First-principles data

Within DFT-PBE, Os in P6₃/mmc, #194 is found to have an average volume per atom of 14.3 A^3/atom. Measurements on it find a volume of 13.98 Å³/atom (diffraction).
Within DFT-r2SCAN, NaYIn₂F₆ in Fm3̄m, #225 is found to have an average volume per atom of 17.1 A^3/atom.
Within DFT-PBE, layered LiCoO₂ in R3̄m, #166 is found to have an average volume per atom of 8.3 A^3/atom. Experimentally, it has a volume of 8.04 Å³/atom (298 K, diffraction).
Within DFT-HSE06, AgScSe2 in R-3m is found to have an average volume per atom of 22.1 A^3/atom.
PrReOsB2 in Fdd2 was studied in DFT-r2SCAN, where its average volume per atom equals 15.4 A^3/atom.
Within DFT-r2SCAN, CsGd(SO4)2 in R32 is found to have an average volume per atom of 17.1 A^3/atom.
Within DFT-PBE, PbSnSe2 in R-3m is found to have an average volume per atom of 28.8 A^3/atom.
Mn4CN2 in P4/mmm was studied in DFT-r2SCAN, where its average volume per atom equals 9.9 A^3/atom.